Calculated properties

Compound & Symmetry & Method & Result & experiment \\
\hline
GaPO2S2 & C2 & r2SCAN meta-GGA & G 22.3 GPa; elastic modulus (E) 54.2 GPa; Poisson's ratio σ 0.21; crystal density 2.88 g/cm3; hydrostatic bulk modulus 29.8 GPa; elastic anisotropy index Aᵁ 1.0 & - \\
Co(NO$_3$)$_2$·2H$_2$O & P2$_1$/c, monoclinic & r²SCAN+U+rVV10 & G 17.6 GPa; elastic modulus (E) 44.0 GPa; Poisson's ratio σ 0.25; crystal density 2.60 g/cm3; hydrostatic bulk modulus 27.6 GPa; elastic anisotropy index Aᵁ 1.3 & - \\
Y$_6$Mg$_{23}$Cu & Fm$\bar{3}$m, cubic & r2SCAN meta-GGA & G 19.9 GPa; elastic modulus (E) 51.9 GPa; Poisson's ratio σ 0.30; crystal density 2.63 g/cm3; hydrostatic bulk modulus 43.4 GPa; elastic anisotropy index Aᵁ 1.6 & - \\
SrNb$_4$O$_6$ & P4/mmm, tetragonal & r2SCAN meta-GGA & G 119 GPa; elastic modulus (E) 300 GPa; Poisson's ratio σ 0.26; crystal density 6.52 g/cm3; hydrostatic bulk modulus 206 GPa; elastic anisotropy index Aᵁ 0.46 & - \\
LaPtGa$_4$ & Cmcm, orthorhombic & r2SCAN meta-GGA & G 47.0 GPa; elastic modulus (E) 120 GPa; Poisson's ratio σ 0.28; crystal density 8.76 g/cm3; hydrostatic bulk modulus 89.7 GPa; elastic anisotropy index Aᵁ 0.32 & - \\
Mg2ZnAs2 & Ibam & r2SCAN meta-GGA & G 32.6 GPa; elastic modulus (E) 83.6 GPa; Poisson's ratio σ 0.28; crystal density 4.44 g/cm3; hydrostatic bulk modulus 64.3 GPa; elastic anisotropy index Aᵁ 1.7 & - \\
InGaSe$_3$ & P6$_1$, hexagonal & r²SCAN+rVV10 & G 18 GPa; elastic modulus (E) 46 GPa & - \\
TlBi$_{16}$Mg$_7$O$_{48}$ & Fmmm, orthorhombic & GGA-PBEsol & G 61 GPa; elastic modulus (E) 158 GPa & - \\
Ba$_8$Pd$_3$Au & R$\bar{3}$m, rhombohedral & r²SCAN+rVV10 & G 6.4 GPa; elastic modulus (E) 16.7 GPa; Poisson's ratio σ 0.30; crystal density 4.98 g/cm3; hydrostatic bulk modulus 12.7 GPa; elastic anisotropy index Aᵁ 0.70 & - \\
Cu$_4$PtO$_5$ & P4$_2$/m, tetragonal & r²SCAN+U+rVV10 & G 36.4 GPa; elastic modulus (E) 102 GPa & - \\
Ca$_2$Pt$_2$Al$_3$Sn & Cm, monoclinic & r2SCAN meta-GGA & G 46.4 GPa; elastic modulus (E) 115 GPa; Poisson's ratio σ 0.24; crystal density 6.80 g/cm3; hydrostatic bulk modulus 67.5 GPa; elastic anisotropy index Aᵁ 0.67 & - \\
MgSO$_3$·5H$_2$O & P1, triclinic & r²SCAN+rVV10 & G 20 GPa; elastic modulus (E) 50 GPa & - \\
SrPd$_2$Ga & R$\bar{3}$m, rhombohedral & r2SCAN meta-GGA & G 38.3 GPa; elastic modulus (E) 101 GPa; Poisson's ratio σ 0.32; crystal density 7.92 g/cm3; hydrostatic bulk modulus 90.5 GPa; elastic anisotropy index Aᵁ 0.20 & - \\
SrVCoAs2 & I-4m2 & r2SCAN meta-GGA & G 28.4 GPa; elastic modulus (E) 74.3 GPa; Poisson's ratio σ 0.31; crystal density 5.76 g/cm3; hydrostatic bulk modulus 64.7 GPa; elastic anisotropy index Aᵁ 0.85 & - \\
Ti2Fe2Pt2GaAl & P-4m2 & r2SCAN meta-GGA & G 76.9 GPa; elastic modulus (E) 201 GPa; Poisson's ratio σ 0.31; crystal density 10.3 g/cm3; hydrostatic bulk modulus 176 GPa; elastic anisotropy index Aᵁ 0.80 & - \\
Li$_3$Al(BO$_3$)$_2$ & P$\bar{1}$, triclinic & r2SCAN meta-GGA & G 43.2 GPa; elastic modulus (E) 108 GPa; Poisson's ratio σ 0.25; crystal density 2.41 g/cm3; hydrostatic bulk modulus 58.9 GPa; elastic anisotropy index Aᵁ 2.2 & density 2.388 g/cm³ (calculated from X-ray cell, X-ray diffraction) \\
Ag$_2$AuGeS$_4$ & I$\bar{4}$2m, tetragonal & r2SCAN meta-GGA & G 17.0 GPa; elastic modulus (E) 47.0 GPa; Poisson's ratio σ 0.38; crystal density 5.74 g/cm3; hydrostatic bulk modulus 66.9 GPa; elastic anisotropy index Aᵁ 1.2 & - \\
Rh$_2$Pt & Pnma, orthorhombic & r2SCAN meta-GGA & G 135 GPa; elastic modulus (E) 350 GPa; Poisson's ratio σ 0.29; crystal density 15.6 g/cm3; hydrostatic bulk modulus 281 GPa; elastic anisotropy index Aᵁ 0.22 & Rh0.66Pt0.33 (fcc solid solution, Fm-3m): bulk modulus 259 GPa (300 K, synchrotron XRD in diamond anvil cell) \\
Tl$_2$Ni(H$_2$P$_2$O$_7$)$_2$·2H$_2$O & P$\bar{1}$, triclinic & r²SCAN+U+rVV10 & G 12.4 GPa; elastic modulus (E) 32.1 GPa; Poisson's ratio σ 0.29; crystal density 4.06 g/cm3; hydrostatic bulk modulus 21.9 GPa; elastic anisotropy index Aᵁ 4.6 & - \\
Fe$_6$H & P$\bar{4}$m2, tetragonal & r2SCAN meta-GGA & G 62 GPa; elastic modulus (E) 167 GPa & - \\
FeCoB & Fmmm, orthorhombic & r2SCAN meta-GGA & G 148 GPa; elastic modulus (E) 374 GPa & - \\
Co$_2$Zn & P2$_1$/m, monoclinic & r2SCAN meta-GGA & G 63 GPa; elastic modulus (E) 168 GPa & - \\
La$_2$Au$_3$In$_5$ & Cmc2$_1$, orthorhombic & r2SCAN meta-GGA & G 33 GPa; elastic modulus (E) 87 GPa & - \\
eta-Ti$_3$N$_2$ & R$\bar{3}$m, rhombohedral & r2SCAN meta-GGA & G 135 GPa; elastic modulus (E) 336 GPa; Poisson's ratio σ 0.24; crystal density 5.11 g/cm3; hydrostatic bulk modulus 219 GPa; elastic anisotropy index Aᵁ 0.59 & - \\
ZnBe2Te3 & Cc & r²SCAN+rVV10 & G 36 GPa; elastic modulus (E) 89 GPa & - \\
SrZnFe(PO$_4$)$_2$ & P$\bar{1}$, triclinic & r²SCAN+U & G 40.9 GPa; elastic modulus (E) 106 GPa; Poisson's ratio σ 0.30; crystal density 4.25 g/cm3; hydrostatic bulk modulus 86.4 GPa; elastic anisotropy index Aᵁ 0.49 & - \\
Ba$_5$WN$_5$ & C2/m, monoclinic & r²SCAN+rVV10 & G 16.8 GPa; elastic modulus (E) 43.4 GPa; Poisson's ratio σ 0.29; crystal density 5.48 g/cm3; hydrostatic bulk modulus 32.5 GPa; elastic anisotropy index Aᵁ 1.6 & - \\
rhombohedral cobalt zirconium hexafluoride & - & r²SCAN+U & G 21.0 GPa; elastic modulus (E) 38.2 GPa; Poisson's ratio σ -0.09; crystal density 3.64 g/cm3; hydrostatic bulk modulus 7.1 GPa; elastic anisotropy index Aᵁ 5.0 & - \\
BiCu$_3$Co$_4$O$_{12}$ & Im$\bar{3}$, cubic & r²SCAN+U & G 131 GPa; elastic modulus (E) 332 GPa & - \\
YZnGe & P6$_3$/mmc, hexagonal & r2SCAN meta-GGA & G 63.5 GPa; elastic modulus (E) 153 GPa; Poisson's ratio σ 0.21; crystal density 6.22 g/cm3; hydrostatic bulk modulus 84.4 GPa; elastic anisotropy index Aᵁ 0.16 & - \\
TiZnIn & P63/mmc & r2SCAN meta-GGA & G 59.3 GPa; elastic modulus (E) 148 GPa; Poisson's ratio σ 0.24; crystal density 7.15 g/cm3; hydrostatic bulk modulus 95.5 GPa; elastic anisotropy index Aᵁ 0.15 & - \\
Ba$_8$IrAu$_2$ & C2/m, monoclinic & r2SCAN meta-GGA & G 7.5 GPa; elastic modulus (E) 19.5 GPa; Poisson's ratio σ 0.30; crystal density 5.08 g/cm3; hydrostatic bulk modulus 16.2 GPa; elastic anisotropy index Aᵁ 0.27 & - \\